DFT-r2SCAN gives Ni$_{3}$Ge$_{2}$S$_{2}$ in R-3m an electrons per atom (filled shells, Ni 3d) of 8.8, a band centre from the Fermi level (filled shells, Ni 3d) of -2.22 eV, an electrons per atom (filled shells, Ge 4s) of 1.7, a band centre from the Fermi level (filled shells, Ge 4s) of -8.34 eV, an electrons per atom (filled shells, Ge 4p) of 2.5 and a band centre from the Fermi level (filled shells, Ge 4p) of -3.95 eV.

r²SCAN+rVV10 predicts that Y4RhTeSe2 in P2/m has a states at the Fermi level per eV per atom of its element (Y 4d) of 0.97, a states at the Fermi level per eV per atom of its element (Rh 4d) of 0.30, a states at the Fermi level per eV per atom of its element (Te 5s) of 0.008, a states at the Fermi level per eV per atom of its element (Te 5p) of 0.098 and a states at the Fermi level per eV per atom of its element (Se 4p) of 0.084.

DFT-r2SCAN predicts that Ba4Ag2O in P21/m has a nearest neighbours (Ba–O) of 2.48 Å and a nearest neighbours (Ba–Ag) of 3.40 Å.

r²SCAN with HSE06 band edges gives antisite sodium on the erbium sublattice (Na$_{\mathrm{Er}}$) in NaErS$_{2}$ in R-3m (defect formation energy minimized over growth conditions) a formation energy with Fermi level in mid gap of -0.01 eV.

DFT-r2SCAN predicts that Mg$_{2}$ZnO$_{3}$ in P-3m1 has a formation energy of -2.49 eV per atom.

r²SCAN shifted to the HSE06 gap predicts that KAg$_{2}$CuSe$_{2}$ in C2/m has a refractive index at 589 nm (at 6° from a) of 2.71, a refractive index at 589 nm (along b) of 2.79 and a refractive index at 589 nm (nearly perpendicular to the ab plane) of 3.00.

DFT-r2SCAN gives MnTiN2 in Pnma a volume of 11.1 Å³ per atom.

DFT-HSE06 gives Ga on Zn's site next to N on O's site in wurtzite ZnO in P63mc a binding energy (positive if they attract) (Ga_Zn(+1) + N_O(0) → Ga_Zn–N_O(+1)) of 0.15 eV and a binding energy (positive if they attract) (Ga_Zn(+1) + N_O(-1) → Ga_Zn–N_O(0)) of 0.98 eV.

r²SCAN with HSE06 band edges predicts that a carbon interstitial defect (C$_{\mathrm{i}}$) in B-ditantalum pentoxide has a transition level above valence band (0/-1) of 3.79 eV, a transition level below conduction band (0/-1) of 0.90 eV, a transition level above valence band (-1/-2) of 3.95 eV and a transition level below conduction band (-1/-2) of 0.74 eV.

r²SCAN+U predicts that CaVF$_{5}$ in C2/c has a net magnetic moment of 0.00 μB per atom.

MACE-MPA-0 (machine-learned potential) predicts that LaAu2ZnCd in F222 has a volume of 22.6 Å³ per atom.

DFT-r2SCAN gives Nb$_{2}$Rh$_{2}$B$_{3}$ in Cmc2$_{1}$ a density of 8.84 g/cm³, an energy above competing phases of 71 meV/atom, a cohesive energy of 6.66 eV/atom and a states at Fermi level of 0.48 per eV per atom.

DFT-r2SCAN gives a (0 1 0) slab of Y$_{6}$N$_{5}$F in C2/m (slab thickness = 10.3 Å) a work function of 2.97 eV.

DFT-r2SCAN gives YHfRh2 in P4/mmm a states at the Fermi level of 0.65 per eV per atom.

r²SCAN+U predicts that YFe(AsO$_{4}$)$_{2}$ in I-4m2 has a largest spin moment within a sphere of 4.17 μB.

DFT-r2SCAN gives the (102) surface of AgCd2AlSe4 in I-42m a surface energy of 0.41 J/m².

DFT-r2SCAN gives CaYPtCu in Amm2 a field gradient Vzz (Cu) of 4.13 ×10²¹ V/m², a field gradient's asymmetry (Cu) of 0.47, a quadrupole coupling size (Cu) of 22.0 MHz and a highest NQR line (Cu) of 11.4 MHz.

DFT-r2SCAN gives Zr2Rh2In3 in C2/m a permittivity at 633 nm (ε1) of 1.5 and a permittivity at 633 nm (ε2) of 20.

optB86b-vdW gives Ni$_{2}$MnGa in Fm-3m a formation energy of -0.28 eV per atom. In experiments on it, the formation enthalpy is -119.2 kJ/mol, or -0.3089 eV/atom (298 K, direct reaction calorimetry).

r²SCAN+rVV10 predicts that Cs2Y2ZrS6 in C2/m has an energy above hull of 0.0 meV/atom, a cohesive energy of 5.25 eV/atom and a density of 3.71 g/cm³.

DFT-r2SCAN gives Sc3Zr5 in Pmm2 a states at the Fermi level per eV per atom of its element (Sc 3d) of 0.74 and a states at the Fermi level per eV per atom of its element (Zr 4d) of 0.69.

DFT-r2SCAN gives Zr$_{2}$V$_{3}$Pt in P6$_{3}$/mmc a shear modulus of 70.0 GPa, a Young's modulus of 183 GPa, a Poisson ratio of 0.31, a density of 8.81 g/cm³, a hydrostatic bulk modulus of 155 GPa and a universal anisotropy index of 0.13.

r²SCAN+U gives Pb$_{2}$Cu$_{3}$B$_{4}$O$_{11}$ in P2/c a Curie Weiss temperature of -12 K.

PET-OMat-S (machine-learned potential) gives Al4N2PAs in P3m1 (on the lattice of Ga4N2PAs) (remark: without LO-TO splitting) a highest zone-center phonon frequency of 662 cm⁻¹.